First-principles data

DFT (r2SCAN) run on monoclinic NaTlCdS2 (space group C2/m) (remark: without LO-TO splitting) finished: ω_max(Γ) = 254 cm^-1
DFT (r2SCAN) run on cubic LaMgAl4 (space group F-43m) (remark: without LO-TO splitting) finished: ω_max(Γ) = 359 cm^-1
DFT (r2SCAN) run on monoclinic NaSbS2 (space group C2/m) (remark: has imaginary modes; without LO-TO splitting) finished: ω_max(Γ) = 321 cm^-1
DFT (PBEsol) run on HgZn4SSe4 (space group I-4m2) (remark: without LO-TO splitting) finished: ω_max(Γ) = 290 cm^-1
DFT (r2SCAN) run on orthorhombic Mn2Ir (space group Cmcm) (remark: without LO-TO splitting) finished: ω_max(Γ) = 259 cm^-1
Tersoff (force field) run on GeSi3 (space group I-42d), +3% uniaxial strain along [100] (remark: without LO-TO splitting) finished: ω_max(Γ) = 519 cm^-1; vs expt.: Si0.75Ge0.25 (diamond-type random alloy, Fd-3m): highest zone-centre phonon 502 cm⁻¹ (film, 300 K, Raman scattering)
DFT (PBEsol) run on cubic ordered Hg0.25Cd0.75Se (space group P-43m) (remark: without LO-TO splitting) finished: ω_max(Γ) = 182 cm^-1
PET-OMat-S (machine-learned potential) run on tetragonal ordered NbVSi2As1.5P0.5 (space group I4mm) (remark: without LO-TO splitting) finished: ω_max(Γ) = 485 cm^-1
r²SCANh run on A-type La2O3 (remark: without LO-TO splitting) finished: ω_max(Γ) = 448 cm^-1; vs expt.: highest zone-centre phonon 408 cm⁻¹ (single crystal, Raman spectroscopy)
MACE-MPA-0 (machine-learned potential) run on trigonal HfW3C2As2 (space group P3m1) (remark: without LO-TO splitting) finished: ω_max(Γ) = 440 cm^-1
PET-OMAD-S (machine-learned potential) run on K2ZnGeCl6 (space group R3), +3% biaxial strain in the (10-10) plane (remark: without LO-TO splitting) finished: ω_max(Γ) = 346 cm^-1
DFT (r2SCAN) run on Zr6O (space group P-31m) (remark: without LO-TO splitting) finished: ω_max(Γ) = 400 cm^-1
PET-OMat-S (machine-learned potential) run on trigonal Hf2Nb3N4 (space group P-3m1) (remark: without LO-TO splitting) finished: ω_max(Γ) = 546 cm^-1
DFT (PBEsol) run on cubic IrGe2 (space group Fm-3m) (remark: without LO-TO splitting) finished: ω_max(Γ) = 182 cm^-1
MACE-MPA-0 (machine-learned potential) run on CrB-type NiB, -3% uniaxial strain along [010] (remark: without LO-TO splitting) finished: ω_max(Γ) = 721 cm^-1
r²SCAN+rVV10 run on monoclinic ordered GeSe0.5S1.5 (space group Cm) (remark: without LO-TO splitting) finished: ω_max(Γ) = 439 cm^-1
DFT (PBEsol) run on VIrGa (space group P-62m) (remark: without LO-TO splitting) finished: ω_max(Γ) = 299 cm^-1
MACE-MPA-0 (machine-learned potential) run on monoclinic Cs2HOCl (space group P2_1/m) (remark: without LO-TO splitting) finished: ω_max(Γ) = 3668 cm^-1
HSEsol run on tetragonal ordered Rb2Sr2As0.5P0.5Bi (space group I4mm), on the lattice of Cs4Sr4AsPBi2 (remark: without LO-TO splitting) finished: ω_max(Γ) = 187 cm^-1
DFT (r2SCAN) run on Sn2Ta2O7 (space group Fd-3m) (remark: has imaginary modes; without LO-TO splitting) finished: ω_max(Γ) = 863 cm^-1
r²SCANh run on monoclinic Zr5Ti7O24 (space group Pc) (remark: without LO-TO splitting) finished: ω_max(Γ) = 886 cm^-1
DFT (r2SCAN) run on cubic ZnIr2S4 (space group Fd-3m) (remark: without LO-TO splitting) finished: ω_max(Γ) = 404 cm^-1
PET-MAD-S 1.6 (machine-learned potential) run on Mo6ZnSi (space group Pm-3) (remark: without LO-TO splitting) finished: ω_max(Γ) = 392 cm^-1
DFT (PBEsol) run on wurtzite AlAs, at 2 GPa (remark: without LO-TO splitting) finished: ω_max(Γ) = 368 cm^-1; vs expt.: AlAs (zinc blende, F-43m) at ambient pressure: highest zone-centre phonon 363 cm⁻¹ (Raman)